formula & symmetry & case & functional & remark & result \\
\hline
film of monoclinic TaON(100) on ferroelectric orthorhombic HfO2(100) & - & - & r2SCAN+rVV10 & - & W_sep 2.84 J m-2; shortest interatomic distance across the interface 1.94 Å; interface dipole 0.26 eV \\
orthorhombic TiGeO4 & #65 & - & DFT (LDA) & - & electron effective mass 0.56 m_e \\
MnB2O4 & C2/c & at 300 K & r2SCAN+U & - & median vg (heat carriers, highest-κ direction) 3.6 km/s; median relaxation time τ of the heat carriers in the direction of maximum thermal conductivity 4.0 ps \\
L21 AlCo2Ta & - & +1% equibiaxial strain in (001) & DFT (r2SCAN) & - & average volume per atom 13.1 Å3/atom \\
orthorhombic ScLaSe3 & #62 & temp. 300 K & r2SCAN+rVV10 & - & phonon thermal conductivity in the a direction inside one 100 nm grain 1.1 W/m·K; intragrain lattice thermal conductivity along b for a grain size of 100 nm 2.0 W/m·K; lattice contribution to the thermal conductivity along c within one grain of size 100 nm 1.0 W/m·K \\
orthorhombic Cu4Bi4S9 & #62 & Cl dopant on a S site (Cl_S), Wyckoff 4c, x = 0.03, y = 0.25, z = 0.88 & hybrid DFT (HSE06) & - & (+/−) thermodynamic transition level above the valence band edge 1.32 eV; (+/−) thermodynamic transition level below the conduction band edge 0.22 eV \\
Hf70Cu30 glass & - & - & DFT (r2SCAN) & a learned potential made the glass & density 12.6 g/cm3 \\
tetragonal Pd6O3BrCl5 & #119 & - & DFT (r2SCAN) & - & magnetic moment 0.00 μB per atom \\
hexagonal NiZrC & #189 & - & DFT (r2SCAN) & - & electron occupation of the 4d subshell per zirconium atom 3.0; occupied Zr 4d band centre relative to EF -3.43 eV; electron occupation of the 3d subshell per nickel atom 8.8; occupied Ni 3d band centre relative to EF -2.26 eV; electron occupation of the 2p subshell per carbon atom 3.4; occupied C 2p band centre relative to EF -3.92 eV \\
BaSr2AlO4F & I4/mcm & - & an estimate of Ce³⁺'s light (PBEsol ΔSCF and a learned potential's force constants, scaled to measurement) & - & predicted energy of the 5d–4f luminescence of Ce³⁺ 3.22 eV \\
orthorhombic InLaPo2 & #38 & - & DFT (PBEsol) & without LO-TO splitting & highest Γ-point phonon frequency 138 cm-1 \\
orthorhombic Ba3PN & #26 & - & hybrid DFT (HSE06) & - & calculated band gap Eg 1.66 eV \\